DFT results

* P in place of Ge or Si at the interface of Ti5Si3(0001) on Si0.5Ge0.5(111), 0.63×10¹⁴ per cm²: DFT (r2SCAN) (remark: another sort of site lies lower; an idealized interface; this method failed its lab check) dopant-induced shift of the electron Schottky barrier -0.01 eV
* Ca2GaSn (Amm2): DFT (r2SCAN) compression modulus 42 GPa
* Ag2SnTe2Se (No. 36), silver on the tin site (Ag_Sn): the study of a defect in DD-RSH-CAM (in r²SCAN+rVV10's lattice) DD-RSH-CAM donor transition level below the conduction band minimum 0.70 eV, defect acceptor ionization energy EA − EV from DD-RSH-CAM 0.76 eV, deepest defect level from the nearest band edge (DD-RSH-CAM) 0.10 eV
* YAlWO6 (P-31c), at 600 K: DFT (r2SCAN) κph ∥ a 3.7 W/mK, lattice thermal conductivity along the b axis 3.7 W/mK, phonon thermal conductivity parallel to c 2.8 W/mK
* cesium potassium gold sulfide Cs3KAu6S5 (No. 157): r²SCAN+rVV10 n(Cs 5p) per atom summed over filled states 6.0, normalized first moment of the occupied Cs 5p projected density of states about the VBM -8.20 eV, n(K 3p) per atom summed over filled states 6.0, normalized first moment of the occupied K 3p projected density of states about the VBM -13.42 eV, n(Au 5d) per atom summed over filled states 9.6, normalized first moment of the occupied Au 5d projected density of states about the VBM -3.16 eV
* francium potassium iodide FrKI2 (No. 166), -1.5% biaxial strain in the (0001) plane: BEEF-vdW average volume per atom 55.3 Å³/atom
* Ba2TiOF6 (No. 9): DFT (r2SCAN) elastic stiffness constant C44 32.8 GPa, elastic stiffness constant C55 30.8 GPa, elastic stiffness constant C66 31.2 GPa, elastic stiffness constant C15 -12.1 GPa, elastic stiffness constant C25 3.3 GPa, elastic stiffness constant C35 -7.7 GPa
* Cu2ZrTe3 (P21/m): r²SCAN+rVV10 imaginary part of the interband dielectric function at 0.5 eV 8.2, imaginary part of the interband dielectric function at 0.75 eV 7.6, imaginary part of the interband dielectric function at 1 eV 3.5, imaginary part of the interband dielectric function at 1.25 eV 3.9, imaginary part of the interband dielectric function at 1.5 eV 5.0, imaginary part of the interband dielectric function at 2 eV 9.2
* I4mm BaSrTi2O6(110) [perovskite (100)] on Fd-3m MgAl2O4(100), fit 2: r²SCAN+rVV10 closest atomic contact across the interface 1.77 angstrom
* calcium gold antimonide CaAuSb (No. 186), +0.8% biaxial strain in the (10-10) plane: DFT (r2SCAN) average volume per atom 25.5 Å³/atom; vs expt.: unstrained CaAuSb (P63/mmc): volume = 23.85 Å³/atom (diffraction)
* Ti-Zn-Ga compound Ti2ZnGa (No. 123): DFT (r2SCAN) crystal density 6.17 g/cm³
* I4/mcm RbN3(100)/P-3m1 Ge2Sb2Te5(0001) heterointerface: r²SCAN+rVV10 with HSE06 band edges valence-band edge of RbN3 above that of Ge2Sb2Te5 -1.59 eV, conduction-band edge of RbN3 above that of Ge2Sb2Te5 3.64 eV
* Hf-Fe-Ir compound Hf2FeIr3 (No. 65): PBEsol+SOC DOS near EF (about ±0.2 eV) 0.828 states/eV per atom, largest atomic spin magnetic moment 2.435 μ_B, max. abs. orbital moment on a single atom 0.074 μ_B
* Mo2SSe3 (No. 25): PBEsol+DMFT largest long-lived d-shell local moment in the paramagnetic state 0.026 μ_B, maximum equal-time d-shell moment 1.767 μ_B
* sulvanite (Cu3VS4), vanadium on the copper site: r²SCAN with HSE06 band edges donor level (0/+) above Ev 0.86 eV, donor ionization energy (0/+) 1.18 eV, acceptor ionization energy (−/0) 1.72 eV, acceptor level (−/0) below Ec 0.32 eV
* P4/nmm BaHfN2(001) on Cmc21 Sr2Nb2O7(010): r²SCAN+rVV10 ideal work of separation (W_sep) 0.647 J/m², closest atomic contact across the interface 2.61 angstrom, dipole-induced potential shift at the interface -1.76 eV
* cubic barium fluoride (No. 225), native fluorine interstitial (F_i): r²SCAN with HSE06 band edges (remark: further charges may be stable) acceptor ionization energy (−/0) 1.91 eV, acceptor level (−/0) below Ec 6.85 eV
* scandium hafnium sulfide ScHf4S8 (No. 166): DFT (r2SCAN) plasma energy ħω_p 3.81 eV, vF,rms 6.27 ×10⁵ m/s, ρ0 × λ 22.0 ×10⁻¹⁶ Ω m², smallest principal plasma frequency 2.75 eV, largest principal plasma frequency 4.25 eV, resistivity–mean free path product along the best axis 17.7 ×10⁻¹⁶ Ω m²
* In3GaSe3S (R3m), +4.5% shear strain between [1-100] and [0001]: PBE0 theoretical E_gap 1.86 eV
* manganese tungstate (No. 13): optB88-vdW cell parameter a 4.751 angstrom, b lattice parameter 5.760 angstrom, lattice parameter c 5.011 angstrom, unit-cell angle β 91.01 degrees; vs expt.: a = 4.83, b = 5.76, c = 4.998 Å (300 K, neutron powder diffraction, on the paper's own axes)
* Ca-Ru compound Ca3Ru (No. 166): DFT (r2SCAN) (remark: the magnetic order is undecided) highest magnetic moment on any atom 0.04 μ_B, net magnetization 0.02 T, unsigned degree of spin polarisation at EF 9 %
* HfTa4Ir5 (P4/mmm), (110) surface, 8.1 Å film: HSEsol theoretical E_gap 0.00 eV
* M-type holmium tantalate, missing oxygen atom (v_O), site 8f at 0.24 0.47 0.21: DD-RSH-CAM (remark: 4f levels left out) double acceptor level (2−/−) above Ev 6.61 eV
* iron monoaluminide (No. 221), +0.8% biaxial strain in the (111) plane: DFT (r2SCAN) theoretical E_gap 0.00 eV; vs expt.: unstrained FeAl (Pm-3m): band gap = 0 eV (metallic, no gap)